When Sr$_2$VO$_4$Cl (space group Pbcm) is calculated with DFT-r2SCAN (remark: without LO-TO splitting), the top zone-centre optical mode is 896 1/cm.

We ran PET-OMAD-S (machine-learned potential) on Sc6AlGaSi4 (space group C2/m, monoclinic) (-1.6% biaxial strain in the (001) plane) (remark: without LO-TO splitting) and found that its top zone-centre optical mode is 404 1/cm.

When Sc$_2$FeAl$_4$Ga$_2$ (space group I4/mmm) is calculated with SevenNet-l3i5 (machine-learned potential) (remark: without LO-TO splitting), the top zone-centre optical mode is 362 1/cm.

When BeCdHg$_2$Te$_4$ (space group P-42m) is calculated with DFT-r2SCAN (remark: without LO-TO splitting), the top zone-centre optical mode is 387 1/cm.

When MgTa$_3$B$_8$ (space group P6/mmm) is calculated with DFT-PBEsol (remark: without LO-TO splitting), the top zone-centre optical mode is 836 1/cm.

We ran rVV10 on SnSeS$_4$ (space group P2/m) (under an applied pressure of 8 GPa) (remark: without LO-TO splitting) and found that its top zone-centre optical mode is 337 1/cm.

We ran DFT-PBEsol on Cu2HgSnSe3Te (space group Cm) (remark: without LO-TO splitting) and found that its top zone-centre optical mode is 217 1/cm.

When Mg$_2$Si$_2$As$_3$P (space group C2) is calculated with DFT-r2SCAN (remark: without LO-TO splitting), the top zone-centre optical mode is 452 1/cm.

When ZrSi$_4$C$_5$ (space group P3m1) (keeping the TiSi$_4$C$_5$ lattice) is calculated with DFT-r2SCAN (remark: without LO-TO splitting), the top zone-centre optical mode is 967 1/cm.

When HfPdAu (space group I4mm) is calculated with DFT-HSE06 (remark: without LO-TO splitting), the top zone-centre optical mode is 170 1/cm.

We ran DFT-PBEsol on InAl$_2$P$_2$As (space group I-4m2) (remark: without LO-TO splitting) and found that its top zone-centre optical mode is 418 1/cm.

We ran MACE-MPA-0 (machine-learned potential) on Sc$_2$NiIn$_8$ (space group P4/mmm) (remark: without LO-TO splitting) and found that its top zone-centre optical mode is 183 1/cm.

When Mg$_2$Hg$_3$Se$_3$Te$_2$ (space group R3m) ((0001)-plane biaxial strain: +3%) is calculated with DFT-PBEsol (remark: without LO-TO splitting), the top zone-centre optical mode is 291 1/cm.

When Y$_3$SbO$_7$ (space group Cmcm) is calculated with DFT-r2SCAN (remark: without LO-TO splitting), the top zone-centre optical mode is 798 1/cm.

When NaFePb2O6 (space group R3) is calculated with MACE-MPA-0 (machine-learned potential) (remark: without LO-TO splitting), the top zone-centre optical mode is 562 1/cm.

We ran DFT-r2SCAN on Tl$_2$CrF$_6$ (space group P-3m1) (remark: without LO-TO splitting) and found that its top zone-centre optical mode is 571 1/cm.

When InGaAl2P4 (space group Cm, monoclinic) (-1.5% biaxial strain in the (001) plane) is calculated with DFT-PBEsol (remark: without LO-TO splitting), the top zone-centre optical mode is 451 1/cm.

We ran DFT-r2SCAN on YScO3 (space group P63/mmc) (remark: without LO-TO splitting) and found that its top zone-centre optical mode is 694 1/cm.

When BaCuF$_4$ (space group Cmc2$_1$) is calculated with DFT-r2SCAN (remark: without LO-TO splitting), the top zone-centre optical mode is 541 1/cm.

When VRh (space group Cmmm) (+0.8% uniaxial strain along [001]) is calculated with SevenNet-l3i5 (machine-learned potential) (remark: without LO-TO splitting), the top zone-centre optical mode is 251 1/cm.

When CO$_2$ (space group Pna2$_1$) is calculated with DFT-PBEsol (remark: without LO-TO splitting), the top zone-centre optical mode is 1234 1/cm. As measured, CO2 (alpha-CO2 (cubic), Pa-3) has a highest zone-centre phonon of 2344 cm⁻¹ (film, 65 K, infrared transmission spectroscopy).

When CaNi$_2$O$_4$ (space group P2/c) is calculated with r²SCAN+U (remark: without LO-TO splitting), the top zone-centre optical mode is 669 1/cm.

When RaAl$_2$Br$_6$ (space group R3) (keeping the RaGa$_2$Br$_6$ lattice) is calculated with r²SCAN+D3(BJ) (remark: without LO-TO splitting), the top zone-centre optical mode is 464 1/cm.

When ZrRh3B (space group Pm-3m) is calculated with DFT-PBEsol (remark: without LO-TO splitting), the top zone-centre optical mode is 581 1/cm.